DFT results

cubic PtCuZnAl (No. 216) by r²SCAN -> V/N 13.6 Å^3/atom
monoclinic Zr2Ti3Ge4 (No. 14), external pressure of 4 GPa by r²SCAN -> V/N 16.6 Å^3/atom
C4H5IN2O (P-1), at 4 GPa by r2SCAN+D3(BJ) -> V/N 9.8 Å^3/atom [expt.: C4H5IN2O (P-1) at ambient pressure: volume 12.42 Å³/atom (296 K, diffraction)]
hexagonal CsSrCO3F (No. 187), -0.75% isotropic strain within the (11-20) plane by SevenNet-0 (machine-learned potential) -> V/N 18.1 Å^3/atom
tetragonal Pt15Zn4Sb (No. 123) by r²SCAN -> V/N 15.1 Å^3/atom
hexagonal GaTe (P63/mmc), at 2 GPa by DFT-LDA -> V/N 27.7 Å^3/atom [expt.: GaTe (C2/m) at ambient pressure: volume 29.94 Å³/atom (diffraction)]
Hg4ZnSeTe4 (R3m), +0.5% uniaxial strain along [0001] by Stillinger-Weber (force field) -> V/N 31.5 Å^3/atom
Y3O3BrF2 (P-3m1) by r2SCAN+rVV10 -> V/N 15.8 Å^3/atom
orthorhombic Mg4In3Bi4 (No. 71) by r2SCAN+rVV10 -> V/N 27.9 Å^3/atom
hexagonal TaMoCo6 (No. 187) by MACE-MPA-0 (machine-learned potential) -> V/N 11.9 Å^3/atom
cubic CaMgZn4 (No. 216) by r²SCAN -> V/N 17.9 Å^3/atom
Ni9SnSi2 (P4/mmm) by r²SCAN -> V/N 11.1 Å^3/atom
monoclinic SrTaF7 (No. 11) by GGA-PBEsol -> V/N 13.1 Å^3/atom
monoclinic PbTi2O6 (No. 12) by r²SCAN -> V/N 12.1 Å^3/atom
monoclinic Mg2CrH6 (No. 15) by r²SCAN -> V/N 8.7 Å^3/atom
cubic aluminum (Al) (No. 225) by GGA-PBEsol -> V/N 16.2 Å^3/atom [expt.: volume 16.41 Å³/atom (diffraction)]
orthorhombic calcium sodium phosphate (NaCaPO4) (No. 63) by r2SCAN+U -> V/N 12.6 Å^3/atom [expt.: NaCaPO4 (Pna21): volume 12.04 Å³/atom (diffraction)]
orthorhombic BaZn2As2 (No. 62) by HSE06+D3 -> V/N 22.1 Å^3/atom [expt.: volume 23.19 Å³/atom (diffraction)]
tetragonal LaTaIr2Al (No. 119) by r²SCAN -> V/N 19.9 Å^3/atom
cubic Rb2KP (No. 216) by LAK -> V/N 33.2 Å^3/atom
cubic TiOsIrAl (No. 216) by GGA-PBEsol -> V/N 13.9 Å^3/atom
orthorhombic IrZn2Sb (No. 63) by r2SCAN+rVV10 -> V/N 17.6 Å^3/atom
Rb2Th2Te5 (Cmce) by r2SCAN+rVV10 -> V/N 37.1 Å^3/atom
hexagonal LaVB4 (No. 191) by r²SCAN -> V/N 10.4 Å^3/atom